crystal & symmetry & case & method & compression modulus [GPa] & measured \\
\hline
hexagonal diamond Si & - & - & PBEsol & 94 & Si (Fd-3m): bulk modulus 97.9 GPa (diamond anvil XRD) \\
La$_2$Se$_3$ & P$\bar{3}$m1 & - & PBEsol & 52 & - \\
Ba$_2$ZnSb$_2$ & Ibam & - & r²SCAN+rVV10 & 37 & - \\
WNbCSi & P3m1 & - & PET-MAD-S 1.6 (machine-learned potential) & 241 & - \\
xenotime YPO$_4$ & I4$_1$/amd & - & PET-OMAD-S (machine-learned potential) & 143 & bulk modulus 149 GPa (zircon, 300 K, synchrotron powder XRD) \\
rock-salt HfN & Fm-3m & - & r2SCAN & 284 & bulk modulus 260 GPa \\
LiInO$_2$ & I4$_1$/amd & - & PBEsol & 102 & - \\
BaCuInSeS2 & Cmcm & - & r²SCAN+rVV10 & 55 & - \\
NiPd2Be2 & I4/mmm & - & r2SCAN & 187 & - \\
zincblende CuBr & - & - & r²SCAN+rVV10 & 53 & bulk modulus 36.6 GPa (powder, high-pressure neutron diffraction) \\
NbTa$_2$CN$_2$ & P$\bar{6}$m2 & - & PET-OMAD-S (machine-learned potential) & 295 & - \\
LiTaF$_6$ & R$\bar{3}$ & - & PBEsol & 5 & - \\
Au$_2$Bi & Fd$\bar{3}$m & at a pressure of 6 GPa & PET-OMAD-S (machine-learned potential) & 154 & - \\
Mg2Ga2O5 & C2/m & - & r2SCAN & 171 & - \\
EuRhGa3 & Cmcm & - & r2SCAN & 88 & - \\
Cu$_2$HfO$_4$ & I4$_1$/a & - & r2SCAN & 220 & - \\